## SnCa8GeP2 (I4/mmm, No. 139)
DFT (LDA) results
atomic volume: 28 Å³/atom

## B4PAsSb2 (Amm2, No. 38), +0.75% biaxial strain in the (010) plane
PET-MAD-S 1.6+D3(BJ) (machine-learned potential) results
atomic volume: 15 Å³/atom

## MnCoRuGe (F-43m)
DFT-r2SCAN results
atomic volume: 13 Å³/atom

## A15 W3Si (Pm-3n, No. 223)
MS-PBEl results
atomic volume: 15 Å³/atom

## Si4GeSn3 (P2, No. 3)
SOGGA results
atomic volume: 25 Å³/atom

## Sc4CSe3 (Cmmm, No. 65)
DFT-r2SCAN results
atomic volume: 18 Å³/atom

## C11H7BF9N3 (P21, No. 4)
r²SCAN+rVV10 results
atomic volume: 10 Å³/atom

## Ca3WO6 (P21/c)
SevenNet-0 (machine-learned potential) results
atomic volume: 13 Å³/atom
observed: volume 12.91 Å³/atom (diffraction)

## Ru3W (Imm2, No. 44), -3% uniaxial strain along [001]
PET-OMAD-S (machine-learned potential) results
atomic volume: 14 Å³/atom

## Ag2CdSnTe4 (I-4)
DFT-HSE06 results
atomic volume: 34 Å³/atom

## C4H6N4O4 (R-3, No. 148), at 4 GPa
SCAN+rVV10 results
atomic volume: 8 Å³/atom
observed: C4H6N4O4 (R-3) at ambient pressure: volume 9.41 Å³/atom (293 K, diffraction)

## Zr6N5 (C2/m, No. 12)
DFT-r2SCAN results
atomic volume: 13 Å³/atom

## Y2SiO5 (P21/c, No. 14)
r²SCANh results
atomic volume: 12 Å³/atom
observed: Y2SiO5 (C2/c): volume 13.83 Å³/atom (diffraction)

## Ag4ZnAl (Cmmm)
DFT-r2SCAN results
atomic volume: 16 Å³/atom

## pyrite-type SiP2 (Pa-3, No. 205)
rSCAN results
atomic volume: 16 Å³/atom
observed: volume 15.28 Å³/atom (diffraction)

## C6Br6 (P21/c, No. 14), +0.75% biaxial strain in the (100) plane
CHGNet 0.3.0+D3(BJ) (machine-learned potential) results
remark: doubtful: it relaxed to a cell whose proportions differ from the given one's by over 8%
atomic volume: 21 Å³/atom

## Bi2Sr2O7 (Imma, No. 74), -2.4% uniaxial strain along [001]
DFT-PBEsol results
atomic volume: 15 Å³/atom

## Zn2AsN3 (Cmc21, No. 36)
DFT-r2SCAN results
atomic volume: 11 Å³/atom

## Ga3AsBi2 (P3m1, No. 156)
DFT (LDA) results
atomic volume: 28 Å³/atom

## Fr2LiSbBr6 (Fm-3m)
r²SCAN+rVV10 results
atomic volume: 34 Å³/atom

## TiFeCu4O6 (Cm, No. 8)
r²SCAN+U results
atomic volume: 11 Å³/atom

## MnAs2 (Pnnm, No. 58)
DFT-HSE06 results
remark: doubtful: the cell isn't fully relaxed
atomic volume: 16 Å³/atom

## beta-SnS
DFT-PBEsol results
atomic volume: 23 Å³/atom
observed: SnS (Pnma): volume 24.31 Å³/atom (diffraction)

## HgBe3Te4 (P-43m, No. 215), -1.5% biaxial strain in the (110) plane
DFT-PBEsol results
atomic volume: 25 Å³/atom

## Mo2Cr3Fe (R-3m)
DFT-PBEsol results
atomic volume: 12 Å³/atom

## K3BSe3 (C2/c, No. 15)
r²SCAN+rVV10 results
atomic volume: 30 Å³/atom

## OsYGe3 (I4mm, No. 107)
DFT-r2SCAN results
atomic volume: 19 Å³/atom

## CaH4O2BrCl (Cm, No. 8)
MACE-MPA-0 (machine-learned potential) results
atomic volume: 18 Å³/atom

## ZrZnCu2Se4 (I-42m, No. 121)
MACE-MPA-0 (machine-learned potential) results
atomic volume: 24 Å³/atom

## CsBa4LaSi6 (Pmmn)
r²SCAN+rVV10 results
atomic volume: 31 Å³/atom

## NiAs-type TiSb (P63/mmc)
DFT-r2SCAN results
atomic volume: 22 Å³/atom
observed: volume 22.91 Å³/atom (diffraction)

## Ga2CaBa (Cmcm, No. 63)
DFT-r2SCAN results
atomic volume: 35 Å³/atom